{"formula": "tetragonal CsSnF5", "sg": "P4/mmm, No. 123", "xc": "r2SCAN shifted to the HSE06 gap", "refractive index extrapolated to infinite wavelength": 1.41, "ε∞": 1.98, "n at 589 nm": 1.42, "long-wavelength birefringence": 0.007, "Δn(589 nm)": 0.007, "Abbe value": 82}
{"formula": "I4/m CsAgO(101) on I41/amd BaCu2O2(100)", "xc": "r2SCAN+rVV10", "work of separation W_sep [J/m^2]": 0.68, "shortest nearest-neighbour distance across the interface [Å]": 1.88, "interfacial dipole shift [eV]": -1.96}
{"formula": "Zr6RhSb2", "sg": "P-62m", "xc": "r2SCAN", "NN Zr–Rh separation [Å]": 2.67, "NN Zr–Sb separation [Å]": 3.01}
{"formula": "C49 TiGe2", "xc": "r2SCAN", "volume per atom [Å^3/atom]": 16, "measured": "TiGe2 (Fddd): volume = 15.97 Å³/atom (diffraction)"}
{"formula": "rhombohedral Fe35Ga2Al7Si26", "sg": "R-3, No. 148", "xc": "r2SCAN", "calculated VBM–CBM gap [eV]": 0.0}
{"formula": "Rh/Ga2AsSb (110) stack", "xc": "r2SCAN with HSE06 band edges", "remark": "this method failed a lab check: a barrier's change between two contacts on one III–V crystal; this method failed a lab check: a barrier's change between two nitrides or other such compounds on Si or Ge", "electron injection barrier [eV]": 0.15, "hole injection barrier [eV]": 0.26}
{"formula": "tetragonal Ta2MoSi2", "sg": "P4/mbm, No. 127", "case": "(100) surface plane, film 9.8 angstroms in thickness", "xc": "HSE03", "DOS within ~0.2 eV of EF [states/eV per atom]": 0.362}
{"formula": "cubic ordered Mg1.5Zn0.5Ni", "sg": "Fd-3m, No. 227", "xc": "r2SCAN", "NN Ni–Zn separation [Å]": 2.45, "NN Mg–Ni separation [Å]": 2.76}
{"formula": "monoclinic H2TeO4", "sg": "Pc, No. 7", "xc": "r2SCAN+rVV10", "average atomic basin volume of hydrogen from Bader analysis [Å^3]": 1.7, "average atomic basin volume of tellurium from Bader analysis [Å^3]": 8.3, "average atomic basin volume of oxygen from Bader analysis [Å^3]": 13.7}
{"formula": "CaAuZn2Sn", "sg": "I4mm", "xc": "r2SCAN", "11 component of the elastic stiffness tensor in Voigt notation [GPa]": 87.8, "12 component of the elastic stiffness tensor in Voigt notation [GPa]": 44.0, "13 component of the elastic stiffness tensor in Voigt notation [GPa]": 65.7, "33 component of the elastic stiffness tensor in Voigt notation [GPa]": 98.1, "44 component of the elastic stiffness tensor in Voigt notation [GPa]": 15.2, "66 component of the elastic stiffness tensor in Voigt notation [GPa]": 16.5}
{"formula": "tetragonal TiIn2", "sg": "I41/amd, No. 141", "case": "(105) surface plane", "xc": "r2SCAN", "surface formation energy [J/m^2]": 1.0}
{"formula": "ScPSe3S", "sg": "P-1", "xc": "r2SCAN and r2SCAN+rVV10", "frequency of the highest polar LO mode [cm-1]": 535}
{"formula": "triclinic K2Mo2O7", "sg": "P-1, No. 2", "xc": "PBE+D3", "E_form [eV per atom]": -2.1}
{"formula": "orthorhombic FeB4", "case": "substitutional Ni on the Fe site, 1 in every 8 substituted", "xc": "rev-vdW-DF2", "DOS within ~0.4 eV of EF [states/eV per atom]": 0.358}
{"formula": "hexagonal YAlSi", "sg": "P63/mmc, No. 194", "case": "(10-14) surface plane", "xc": "r2SCAN", "surface formation energy [J/m^2]": 1.0}
{"formula": "hexagonal La2GaAl2Ge", "sg": "P-6m2, No. 187", "case": "biaxially strained by +1% in the (0001) plane", "xc": "HSE06", "volume per atom [Å^3/atom]": 24}